Simulation summary

* K2NaLi(SO4)2 [P3]: r²SCAN volume 12.9 Å3/atom
* Ti2InN [P63/mmc, No. 194]: PET-MAD-S 1.6 (machine-learned potential) volume 14.4 Å3/atom
* PbCr2S4 [P2/m]: r2SCAN+rVV10 volume 20.9 Å3/atom
* Ca2Mn2(CN2)N2 [R-3m, No. 166]: r2SCAN+rVV10 volume 13.2 Å3/atom
* CdHgSe2 [R3m]: Stillinger-Weber (force field) volume 27.9 Å3/atom
* WSe2 [C2/m]: r2SCAN+rVV10 volume 21.3 Å3/atom [observed: WSe2 (P63/mmc): volume 20.26 Å³/atom (diffraction)]
* Eu2CoRhN2 [Pmmm]: r²SCAN volume 16.5 Å3/atom
* Mg4Rh7P6 [Im-3m, No. 229]: r²SCAN volume 14.2 Å3/atom [observed: volume 14.18 Å³/atom (diffraction)]
* Nb4SiTe4 [Pbam]: r²SCAN volume 28.1 Å3/atom
* NHCl4 [P-1, No. 2]: r2SCAN+rVV10 volume 21.4 Å3/atom
* SrSn3Te4 [Pm-3m, No. 221]: PET-OMAD-S (machine-learned potential) volume 32.5 Å3/atom
* MgGeSb2I4 [P3m1]: HSE06+D3 volume 32.8 Å3/atom
* B2 MgAg [Pm-3m], +4.5% biaxial strain in the (001) plane: EAM (force field) volume 19.8 Å3/atom [observed: unstrained MgAg (Pm-3m): volume 16.85 Å³/atom (diffraction)]
* BaNi4O8 [R-3m, No. 166]: r2SCAN+U volume 13.7 Å3/atom
* rock salt zirconium mononitride: r²SCAN volume 12.1 Å3/atom [observed: volume 11.99 Å³/atom (diffraction)]
* Hf2Pd [I4/mmm, No. 139], (001) plane strained biaxially by -1%: GGA-PBE volume 19.5 Å3/atom [observed: unstrained Hf2Pd (I4/mmm): volume 19.48 Å³/atom (diffraction)]
* NbO2Br2 [P-1, No. 2]: r2SCAN+D4 volume 20.6 Å3/atom
* zinc blende cadmium sulphide, uniaxial strain ε = +1.2% along [111]: GGA-PBEsol volume 24.9 Å3/atom [observed: unstrained CdS (F-43m): volume 24.81 Å³/atom (diffraction)]
* rock salt calcium telluride [Fm-3m, No. 225], under an applied pressure of 0.5 GPa: rev-vdW-DF2 volume 31.4 Å3/atom [observed: CaTe (Fm-3m) at ambient pressure: volume 31.93 Å³/atom (diffraction)]
* Ir3Ag [P4/mmm, No. 123]: LDA volume 14.4 Å3/atom
* Nb2Si2C3 [I4/mmm, No. 139]: GGA-PBEsol volume 11.2 Å3/atom
* Ti3N3IF2 [Pmmm, No. 47]: optB86b-vdW volume 14.8 Å3/atom
* rock salt lithium chloride: LDA volume 15.5 Å3/atom [observed: volume 17.00 Å³/atom (diffraction)]
* Sr5Ni3Ga2O14 [C2]: r²SCAN volume 12.2 Å3/atom
* ThCu2Sn2 [P4/nmm]: r²SCAN volume 20.8 Å3/atom
* beta-silver(I) iodide [P63mc, No. 186]: GGA-PBE volume 36.6 Å3/atom [observed: volume 34.03 Å³/atom (diffraction)]
* orthorhombic calcium fluoride: r²SCAN volume 12.3 Å3/atom [observed: CaF2 (Fm-3m): volume 13.50 Å³/atom (100 K, diffraction)]
* MgCaO2 [R-3m]: PET-OMAD-S (machine-learned potential) volume 11.4 Å3/atom
* ordered Na0.5Li1.5Te [Pn-3m, No. 224]: GGA-PBEsol volume 25.1 Å3/atom
* LaAcI2 [P-3m1, No. 164]: r2SCAN+rVV10 volume 34.8 Å3/atom
* Ti2SnSb [P-6m2, No. 187]: r²SCAN volume 22.2 Å3/atom
* cristobalite-type boron arsenate [I-4, No. 82], (001) plane strained biaxially by +1.5%: MACE-MPA-0 (machine-learned potential) volume 12.6 Å3/atom [observed: unstrained BAsO4 (I-4): volume 11.26 Å³/atom (diffraction)]